1. 2H-WSe2: r2SCAN+rVV10 elastic constant (C11) 204 GPa, elastic constant (C12) 42.6 GPa, elastic constant (C13) 11.2 GPa, elastic constant (C33) 49.2 GPa, elastic constant (C44) 16.2 GPa; vs measured: WSe2 (2H, P63/mmc): C33 = 52.1 GPa (few layers, 300 K, Raman spectroscopy with linear chain analysis), C44 = 18.6 GPa (few layers, 300 K, Raman spectroscopy with linear chain analysis)
2. La4CuIn3 (space group Pmm2), -0.5% uniaxial strain along [010]: HSE06 calculated band gap 0.00 eV
3. C3H3BrO2 (space group Cmc21): OFR2 calculated band gap 3.08 eV
4. Ca2Pd2Al (space group C2/c): r2SCAN nearest neighbours (Pd–Al) 2.51 Å, nearest neighbours (Ca–Pd) 3.07 Å
5. Hf3GeO8 (space group P-43m), Sb_Ge: r2SCAN with HSE06 band edges emission width at 300 K (hole capture at charge -1) 0.71 eV
6. YMg2Zn10 (space group Fmmm): r2SCAN states at the Fermi level per eV per atom of its element (Y 4d) 0.77, states at the Fermi level per eV per atom of its element (Zn 3d) 0.005
7. Zr8Ge2C3N3 (space group P-3m1): r2SCAN energy of formation -1.29 eV/atom
8. Rb2PbZn2S4 (space group C2/m): r2SCAN+rVV10 hole mass (along b) 0.66 m_e, hole mass (at 17° from c) 1.2 m_e, hole mass (at 17° from the normal to the bc plane) 4.4 m_e
9. C14H11ClN2OS (space group P-1): r2SCAN+rVV10 energy above hull 238 meV/atom, cohesive energy 5.11 eV/atom, density 1.54 g/cm³
10. MoMn4C2 (space group Cmcm): r2SCAN+DMFT at 600 K with a fixed double counting magnetic ions' share of the states at the poorer edge of the gap by DMFT, taken as 0 if there is no gap or a wide band sets it 0.00 %
11. CsAl2Br6F (space group Pa-3): r2SCAN volume 36.5 Å³/atom
12. LiTaO3 (space group Cmcm), hole transport: HSE06 + SOC highest power factor over relaxation time (300 K) 13 ×10¹⁰ W/(m K² s), highest power factor over relaxation time (600 K) 40 ×10¹⁰ W/(m K² s), highest power factor over relaxation time (900 K) 56 ×10¹⁰ W/(m K² s)
13. PdPt2F9 (space group C2), (101) surface, ending in PtF2 over F: r2SCAN outer atoms move out from slab middle (Pt) -0.75 Å
14. Re2O7 (space group P212121): revTPSS (remark: it relaxed far from the starting structure) volume 17.7 Å³/atom; vs measured: volume = 14.38 Å³/atom (diffraction)
15. Cu2GaF6 (space group Pnnm), (001) surface, ending in Cu over 2 F: r2SCAN work function 5.58 eV
16. SrRhZn2 (space group R-3m): r2SCAN unscreened plasma energy of free electrons 4.12 eV, least unscreened plasma energy over polarisations 2.07 eV, lowest plasmon 11.50 eV, plasmonic quality −ε1/ε2 at 633 nm 0.42, sunlight absorbed by an opaque piece 39 %, daylight through a 10 nm film 31 %